[r2SCAN+rVV10] TlZr4Te5 [P3m1]: shear modulus G = 41 GPa, tensile modulus = 102 GPa
[DFT (r2SCAN)] Pu2Ni4GaSi3 [P-4m2]: Ga-site V_zz = -5.06 ×10²¹ V/m², EFG asymmetry parameter η at the Ga site = 0.08, magnitude of the Ga quadrupole coupling constant = 20.9 MHz, frequency of the uppermost Ga NQR line = 10.5 MHz
[DFT (r2SCAN)] HoPt [Pnma]: electron-phonon resistivity at 300 K = 20 μΩ-cm
[r2SCAN+rVV10 with HSE06 band edges] Ca3BiN(110) on K2Te(110): valence band lineup (film measured from the substrate) = 2.77 eV, conduction band lineup (film measured from the substrate) = 0.70 eV
[r2SCAN with HSE06 band edges] ZnTaO3F [P-1], antisite O on the F sublattice (remark: further charges may be stable): (0/-) level relative to the valence band maximum = 1.63 eV, (0/-) level's depth below the conduction band minimum = 4.35 eV
[r2SCAN+rVV10] Hf2S(0001)/B(10-11) stack: shortest nearest-neighbor distance across the interface = 2.21 Å
[PBEsol+D3(BJ)] SbGaO2Se [P4mm]: conduction-band effective mass = 0.27 m0
[MACE-MPA-0 (machine-learned potential)] La2Cu4P3 [I-4m2], in the La2Pd4P3 lattice: B_0 = 62 GPa
[SOGGA] ScHf2N3 [P-3m1]: V/N = 11 Å³/atom
[HSE06 with r2SCAN's spin-orbit shift] MgPSe3 on PtTeSe: calculated energy gap of the bottom layer = 1.13 eV, calculated energy gap of the top layer = 3.04 eV
[MS-PBEl] AgAlO2 [P63/mmc]: V/N = 11 Å³/atom; vs experiment: volume = 11.09 Å³/atom (diffraction)
[DFT (r2SCAN)] TmZnSn2 [P4/nmm]: reflectivity for light of wavelength 450 nm = 60 %, reflectivity for light of wavelength 550 nm = 57 %, reflectivity for light of wavelength 633 nm = 54 %, reflectivity for light of wavelength 650 nm = 54 %
[r2SCAN+rVV10] Ba6Pt2AuBr3 [C2/m]: nearest-neighbour Ba–Pt distance = 3.11 Å, nearest-neighbour Ba–Au distance = 3.23 Å, nearest-neighbour Ba–Br distance = 3.42 Å
[DFT (r2SCAN)] FeAlGe2 [R-3m]: mass per unit volume = 4.91 g/cm^3, energy relative to competing phases = 182 meV atom⁻¹, cohesive energy = 3.94 eV/atom, Fermi-level density of states = 0.21 per eV per atom
[DFT (r2SCAN)] ordered Hg0.2Zn0.8S0.8Te0.2 [R3m]: enthalpy of formation = -0.7 eV/atom
[r2SCAN+U] MgVSi2O6 [C2/c]: ΔE_hull = 29 meV atom⁻¹, mass per unit volume = 3.46 g/cm^3